DFT results

1. MnGa(001)/samarium oxysulfide (0001), lattice match 2: r2SCAN+rVV10 shortest interatomic distance across the interface 1.97 angstrom
2. Sr5Pt2In (space group No. 140): DFT-r2SCAN mean atomic volume 33.0 Å3/atom
3. CaY2Te2Se2 (space group No. 10): r2SCAN+rVV10 shifted to the HSE06 gap refractive index at 5° from [001] at a wavelength of 589 nm 2.78, n(589 nm) nearly ⊥ bc 2.93, n (E ∥ b, λ = 589 nm) 2.95
4. selenium dioxide (SeO2) (space group No. 135), missing oxygen atom: DD-RSH-CAM (remark: further charges may be stable; The perfect crystal gains by a distortion that a defect or a carrier set off in another calculation, so it is probably unstable at 0 K, and these numbers are for the undistorted form) (+2/+1) level relative to the valence band maximum 2.34 eV, (+2/+1) level's depth below the conduction band minimum 4.23 eV, (+1/0) level relative to the valence band maximum 2.49 eV, (+1/0) level's depth below the conduction band minimum 4.08 eV
5. TiWAs4 (space group No. 8): DFT-r2SCAN Ti 3d projected DOS at the Fermi level (states/eV per Ti atom) 0.13, W 5d projected DOS at the Fermi level (states/eV per W atom) 0.067, As 4s projected DOS at the Fermi level (states/eV per As atom) 0.002, As 4p projected DOS at the Fermi level (states/eV per As atom) 0.029
6. Zr2AgZn (space group No. 123): DFT-HSE06 lowest ω_opt(Γ) (< 0 if imaginary) 99.07 cm^-1
7. LiSr2PuSe4 (space group No. 10): DFT-HSE06 calculated VBM–CBM gap 1.88 eV
8. Pd7Sn (space group Fm-3m): rev-vdW-DF2 (remark: doubtful: it includes the strain energy of another functional's geometry) enthalpy of formation -0.17 eV per atom
9. CaYAgTeSe2 (space group No. 63): r2SCAN+rVV10 (remark: has imaginary modes) most imaginary phonon frequency -12 cm^-1, phonon cutoff frequency 223 cm^-1, frequency of the highest longitudinal optical (LO) mode at the Γ point 223 cm^-1
10. Ba2NiIrO6 (space group No. 225): r2SCAN+U bulk modulus B_0 143 GPa
11. Ni8BP2 (space group No. 12): DFT-r2SCAN ε_2^inter(3 eV) 11, ε_2^inter(5 eV) 8.7
12. K2LiPuBr6 (space group No. 14): r2SCAN+U site-resolved magnetic moment (Pu) 4.80 μB
13. Hf3Rh2CuZn3 (space group No. 189): DFT-r2SCAN ⟨ε_2^inter⟩ (800–2500 nm) 49
14. gold(I) sulfide (Au2S) (space group No. 224), at 1 GPa: DFT-PBEsol lowest ω_opt(Γ) (< 0 if imaginary) 14.21 cm^-1
15. Ca5N2S2 (space group No. 12): DFT-r2SCAN average partial charge on calcium by Bader partitioning 1.44 e, average partial charge on nitrogen by Bader partitioning -2.06 e, average partial charge on sulfur by Bader partitioning -1.54 e
16. indium monotelluride (111)/hexagonal cadmium selenide (0001)A: r2SCAN+rVV10 shortest interatomic distance across the interface 2.83 angstrom, dipole-induced potential shift at the interface -0.66 eV
17. CsSc2ZrTe2 (space group No. 123): DFT-r2SCAN bulk modulus B_0 45 GPa
18. sodium tin bromide (NaSnBr3) (space group No. 36), +0.5% biaxial strain in the (010) plane: HLE16 calculated smallest valence-to-conduction band gap at the same k-point 3.404 eV
19. Nb4V3Mn11 (space group No. 164): DFT-r2SCAN magnetization M 0.24 μB per atom
20. LaAcMgO4 (space group No. 63): DFT-r2SCAN m_e* (DOS) 0.56 mₑ, N_C (300 K) 1e+19 cm^-3, energy separation to the next conduction band 1.50 eV, hole effective mass m_p* 1.7 mₑ, valence-band density-of-states effective mass 5.4 mₑ, VB effective density of states at 300 K 3.2e+20 cm^-3
21. C10H8N2S (space group No. 2): r2SCAN+D3(BJ) mean atomic volume 10.0 Å3/atom [measured: volume 10.49 Å³/atom (120 K, diffraction)]
22. Cu2Ga2TeSe3 (space group C2): HSE06 with spin–orbit coupling Seebeck coefficient S (undoped, DOS scattering, 900 K) -684 uV/K
23. MgCd2MnTe4 (space group No. 25): r2SCAN+rVV10 electric field gradient (EFG) V_zz at magnesium nuclei 0.135 ×10²¹ V/m², asymmetry parameter of the electric field gradient at Mg 0.35, size of the Mg NMR quadrupolar coupling C_Q 0.649 MHz, highest ν_NQR(Mg) 0.190 MHz, electric field gradient (EFG) V_zz at cadmium nuclei -0.70 ×10²¹ V/m², asymmetry parameter of the electric field gradient at Cd 0.09
24. RbKCaSnO4 (space group No. 10), -1.5% biaxial strain in the (001) plane: r2SCAN+rVV10+SOC E(ε) − E(0) 4.694 meV atom⁻¹, average in-plane stress (σ_xx + σ_yy)/2 (tensile > 0) -3.397 GPa